Calculated properties

Cu2InBS4 (I-4) | DFT-r2SCAN | mean linear thermal expansion coefficient at 300 K: 9.573 10⁻⁶/K | mean Grüneisen parameter at 300 K: 1.290 | heat capacity at constant pressure at 300 K: 172.32 J/(mol K) | entropy at 298.15 K: 218.64 J/(mol K)
chalcopyrite AgInS$_{2}$ | DFT-PBEsol | mean linear thermal expansion coefficient at 300 K: 2.919 10⁻⁶/K | mean Grüneisen parameter at 300 K: 0.344 | heat capacity at constant pressure at 300 K: 92.56 J/(mol K) | entropy at 298.15 K: 150.44 J/(mol K)
chalcopyrite CuAlSe$_{2}$ | DFT-r2SCAN | mean linear thermal expansion coefficient at 300 K: 7.944 10⁻⁶/K | mean Grüneisen parameter at 300 K: 0.986 | heat capacity at constant pressure at 300 K: 92.32 J/(mol K) | entropy at 298.15 K: 133.00 J/(mol K)
ScCuOTe (P4/nmm) | DFT-r2SCAN | mean linear thermal expansion coefficient at 300 K: 16.41 10⁻⁶/K | thermal expansion coefficient across the c axis at 300 K: 18.09 10⁻⁶/K | thermal expansion coefficient along the c axis at 300 K: 13.03 10⁻⁶/K | mean Grüneisen parameter at 300 K: 2.015 | heat capacity at constant pressure at 300 K: 91.68 J/(mol K) | entropy at 298.15 K: 127.60 J/(mol K)
Ru$_{4}$Al$_{3}$Ga intermetallic (Im-3m) | DFT-r2SCAN | mean linear thermal expansion coefficient at 300 K: 8.140 10⁻⁶/K | mean Grüneisen parameter at 300 K: 1.917 | heat capacity at constant pressure at 300 K: 186.32 J/(mol K) | entropy at 298.15 K: 213.52 J/(mol K)
Mg2AgPtSb2 (P-4m2) | DFT-PBEsol | mean linear thermal expansion coefficient at 300 K: 12.97 10⁻⁶/K | mean Grüneisen parameter at 300 K: 1.716 | heat capacity at constant pressure at 300 K: 146.58 J/(mol K) | entropy at 298.15 K: 221.28 J/(mol K)
ThSiO$_{4}$ (I4$_{1}$/amd) | DFT-PBEsol | mean linear thermal expansion coefficient at 300 K: 2.415 10⁻⁶/K | mean Grüneisen parameter at 300 K: 0.572 | heat capacity at constant pressure at 300 K: 106.32 J/(mol K) | entropy at 298.15 K: 106.80 J/(mol K) [experimental value: linear thermal expansion coefficient 2.5 10⁻⁶/K (zircon structure, 298 to 773 K)]
CuIn$_{3}$P$_{2}$Se$_{2}$ (P-4m2) | DFT-r2SCAN | mean linear thermal expansion coefficient at 300 K: 6.643 10⁻⁶/K | mean Grüneisen parameter at 300 K: 0.860 | heat capacity at constant pressure at 300 K: 186.88 J/(mol K) | entropy at 298.15 K: 285.36 J/(mol K)
Ga$_{4}$AsP$_{3}$ (Cm) | DFT-PBEsol | mean linear thermal expansion coefficient at 300 K: 4.665 10⁻⁶/K | mean Grüneisen parameter at 300 K: 0.632 | heat capacity at constant pressure at 300 K: 178.16 J/(mol K) | entropy at 298.15 K: 225.68 J/(mol K)
Pb (Fm-3m) | DFT (LDA) | mean linear thermal expansion coefficient at 300 K: 22.01 10⁻⁶/K | mean Grüneisen parameter at 300 K: 2.459 | heat capacity at constant pressure at 300 K: 26.36 J/(mol K) | entropy at 298.15 K: 61.68 J/(mol K) [experimental value: linear thermal expansion coefficient 29.4 10⁻⁶/K (fcc, room temperature or 0-100 C mean), Grüneisen parameter 2.73 (293 K, from expansion), heat capacity 26.9 J/(mol K) (face-centered cubic), standard entropy 64.8 J/(mol K) (fcc, 298 K)]
B1 RbCl | DFT-PBEsol | mean linear thermal expansion coefficient at 300 K: 37.60 10⁻⁶/K | mean Grüneisen parameter at 300 K: 1.622 | heat capacity at constant pressure at 300 K: 51.68 J/(mol K) | entropy at 298.15 K: 95.18 J/(mol K) [experimental value: linear thermal expansion coefficient 38.13 10⁻⁶/K (powder, 293 to 463 K, X-ray diffraction), Grüneisen parameter 1.57 (NaCl structure, 298 K, thermal expansion data), heat capacity 52.41 J/(mol K) (298 K), standard entropy 96 J/(mol K) (cubic, 298 K)]
zinc blende BeTe | DFT-r2SCAN | mean linear thermal expansion coefficient at 300 K: 7.736 10⁻⁶/K | mean Grüneisen parameter at 300 K: 0.916 | heat capacity at constant pressure at 300 K: 41.68 J/(mol K) | entropy at 298.15 K: 52.54 J/(mol K) [experimental value: linear thermal expansion coefficient 7.66 10⁻⁶/K (zinc blende, 300 K)]
Si$_{3}$GeC$_{4}$ (P-43m) | PET-OMAD-S (machine-learned potential) | mean linear thermal expansion coefficient at 300 K: 2.721 10⁻⁶/K | mean Grüneisen parameter at 300 K: 0.746 | heat capacity at constant pressure at 300 K: 115.76 J/(mol K) | entropy at 298.15 K: 80.96 J/(mol K)
delta-WN (P-6m2) | DFT-PBEsol | mean linear thermal expansion coefficient at 300 K: 8.043 10⁻⁶/K | mean Grüneisen parameter at 300 K: 2.834 | heat capacity at constant pressure at 300 K: 42.80 J/(mol K) | entropy at 298.15 K: 48.36 J/(mol K)
tetragonal rutile SnO$_{2}$ | PET-OMAD-S (machine-learned potential) | mean linear thermal expansion coefficient at 300 K: 4.070 10⁻⁶/K | mean Grüneisen parameter at 300 K: 0.848 | heat capacity at constant pressure at 300 K: 56.88 J/(mol K) | entropy at 298.15 K: 55.95 J/(mol K) [experimental value: linear thermal expansion coefficient 3.37 10⁻⁶/K (tetragonal, 298 to 773 K), Grüneisen parameter 0.88, heat capacity 52.59 J/(mol K) (298.15 K, evaluated compilation), standard entropy 49 J/(mol K) (298 K)]
cadmium selenide CdSe (Fm-3m) | PET-OMAD-S (machine-learned potential) | mean linear thermal expansion coefficient at 300 K: 28.20 10⁻⁶/K | mean Grüneisen parameter at 300 K: 3.074 | heat capacity at constant pressure at 300 K: 52.70 J/(mol K) | entropy at 298.15 K: 91.46 J/(mol K) [experimental value: CdSe (P63mc): linear thermal expansion coefficient 3.8 10⁻⁶/K (300 K), heat capacity 48.2 J/(mol K); CdSe (hexagonal, P63mc): standard entropy 83.3 J/(mol K) (298 K)]
SiGeC$_{2}$ (P-4m2) | DFT-PBEsol | mean linear thermal expansion coefficient at 300 K: 2.885 10⁻⁶/K | mean Grüneisen parameter at 300 K: 0.782 | heat capacity at constant pressure at 300 K: 60.44 J/(mol K) | entropy at 298.15 K: 45.76 J/(mol K)
gamma-CuI, external pressure of 1 GPa | DFT-PBEsol | mean linear thermal expansion coefficient at 300 K: 11.14 10⁻⁶/K | mean Grüneisen parameter at 300 K: 1.174 | heat capacity at constant pressure at 300 K: 49.00 J/(mol K) | entropy at 298.15 K: 87.66 J/(mol K) [experimental value: CuI (F-43m) at ambient pressure: linear thermal expansion coefficient 19.2 10⁻⁶/K, heat capacity 54.06 J/(mol K) (298.15 K), standard entropy 96.7 J/(mol K) (298 K)]
MgYCu$_{2}$ intermetallic (Fm-3m) | DFT-r2SCAN | mean linear thermal expansion coefficient at 300 K: 15.97 10⁻⁶/K | mean Grüneisen parameter at 300 K: 1.622 | heat capacity at constant pressure at 300 K: 99.52 J/(mol K) | entropy at 298.15 K: 154.72 J/(mol K)
SrMg3Ge2 (Pn-3m) | DFT-r2SCAN | mean linear thermal expansion coefficient at 300 K: 19.94 10⁻⁶/K | mean Grüneisen parameter at 300 K: 1.709 | heat capacity at constant pressure at 300 K: 147.36 J/(mol K) | entropy at 298.15 K: 223.08 J/(mol K)
zinc blende GaN | DFT-r2SCAN | mean linear thermal expansion coefficient at 300 K: 3.608 10⁻⁶/K | mean Grüneisen parameter at 300 K: 0.836 | heat capacity at constant pressure at 300 K: 35.08 J/(mol K) | entropy at 298.15 K: 31.98 J/(mol K) [experimental value: GaN (P63mc): heat capacity 35.4 J/(mol K) (single crystal, 298 K, DSC), standard entropy 36.4 J/(mol K) (at 298 K, by low-temperature heat-capacity calorimetry); GaN (hexagonal, P63mc): linear thermal expansion coefficient 5.59 10⁻⁶/K]
indium gallium nitride InGa$_{3}$N$_{4}$ (P-43m) | DFT-r2SCAN | mean linear thermal expansion coefficient at 300 K: 3.822 10⁻⁶/K | mean Grüneisen parameter at 300 K: 0.843 | heat capacity at constant pressure at 300 K: 145.28 J/(mol K) | entropy at 298.15 K: 141.20 J/(mol K)
AlN (Fm-3m) | DFT (LDA) | mean linear thermal expansion coefficient at 300 K: 6.446 10⁻⁶/K | mean Grüneisen parameter at 300 K: 1.659 | heat capacity at constant pressure at 300 K: 31.84 J/(mol K) | entropy at 298.15 K: 19.780 J/(mol K) [experimental value: AlN (P63mc): heat capacity 30.2 J/(mol K) (300 K, tabulated as constant-volume specific heat), standard entropy 20.2 J/(mol K) (single crystal, 298 K); AlN (wurtzite, P63mc): linear thermal expansion coefficient 4.3 10⁻⁶/K (ceramic, 293 to 473 K, hot-pressed)]
copper thallium gallium selenide Cu$_{2}$TlGaSe$_{4}$ (I-4) | PET-OMAD-S (machine-learned potential) | mean linear thermal expansion coefficient at 300 K: 9.181 10⁻⁶/K | mean Grüneisen parameter at 300 K: 0.974 | heat capacity at constant pressure at 300 K: 192.64 J/(mol K) | entropy at 298.15 K: 320.72 J/(mol K)
dreyerite (BiVO$_{4}$) | DFT-r2SCAN | mean linear thermal expansion coefficient at 300 K: 8.263 10⁻⁶/K | thermal expansion coefficient across the c axis at 300 K: 5.663 10⁻⁶/K | thermal expansion coefficient along the c axis at 300 K: 13.46 10⁻⁶/K | mean Grüneisen parameter at 300 K: 1.356 | heat capacity at constant pressure at 300 K: 116.64 J/(mol K) | entropy at 298.15 K: 143.10 J/(mol K) [experimental value: BiVO4 (monoclinic, C2/c): linear thermal expansion coefficient 4.664 10⁻⁶/K (ceramic, 298 to 508 K, dilatometry)]
zinc blende MgSe | DFT (LDA) | mean linear thermal expansion coefficient at 300 K: 4.048 10⁻⁶/K | mean Grüneisen parameter at 300 K: 0.414 | heat capacity at constant pressure at 300 K: 45.84 J/(mol K) | entropy at 298.15 K: 65.54 J/(mol K) [experimental value: MgSe (phase not stated): standard entropy 62.8 J/(mol K) (298 K); MgSe (rock salt, Fm-3m): heat capacity 47.98 J/(mol K) (298 K)]
Ni3AuIn8 (Pm-3m) | DFT-r2SCAN | mean linear thermal expansion coefficient at 300 K: 15.20 10⁻⁶/K | mean Grüneisen parameter at 300 K: 2.001 | heat capacity at constant pressure at 300 K: 301.6 J/(mol K) | entropy at 298.15 K: 494.3 J/(mol K)
YSc3S4 (Pm-3m) | DFT-PBEsol | mean linear thermal expansion coefficient at 300 K: 12.68 10⁻⁶/K | mean Grüneisen parameter at 300 K: 1.939 | heat capacity at constant pressure at 300 K: 187.20 J/(mol K) | entropy at 298.15 K: 222.56 J/(mol K)
gallium copper oxide GaCuO$_{2}$ (C2/m) | DFT-PBEsol (remark: doubtful: it relaxed to a cell whose proportions differ from the given one's by over 8%) | mean linear thermal expansion coefficient at 300 K: 6.630 10⁻⁶/K | mean Grüneisen parameter at 300 K: 1.063 | heat capacity at constant pressure at 300 K: 78.20 J/(mol K) | entropy at 298.15 K: 83.56 J/(mol K) [experimental value: GaCuO2 (R-3m): standard entropy 83.3 J/(mol K) (298 K)]
rock salt RbH (Fm-3m) | DFT-PBEsol (remark: doubtful) | mean linear thermal expansion coefficient at 300 K: 37.78 10⁻⁶/K | mean Grüneisen parameter at 300 K: 1.126 | heat capacity at constant pressure at 300 K: 40.64 J/(mol K) | entropy at 298.15 K: 62.94 J/(mol K)
indium gallium aluminum arsenide InGa$_{2}$Al$_{2}$As$_{5}$ (I-4m2) | DFT-r2SCAN | mean linear thermal expansion coefficient at 300 K: 4.754 10⁻⁶/K | mean Grüneisen parameter at 300 K: 0.635 | heat capacity at constant pressure at 300 K: 228.9 J/(mol K) | entropy at 298.15 K: 318.7 J/(mol K)
tetragonal ZrO$_{2}$ | DFT-r2SCAN | mean linear thermal expansion coefficient at 300 K: 11.31 10⁻⁶/K | mean Grüneisen parameter at 300 K: 2.243 | heat capacity at constant pressure at 300 K: 57.87 J/(mol K) | entropy at 298.15 K: 55.71 J/(mol K) [experimental value: linear thermal expansion coefficient 10 10⁻⁶/K (tetragonal, ceramic, yttria-stabilised (Y-TZP)), heat capacity 51.6 J/(mol K) (tetragonal, ceramic, 298 K); ZrO2 (baddeleyite, P21/c): standard entropy 50.4 J/(mol K)]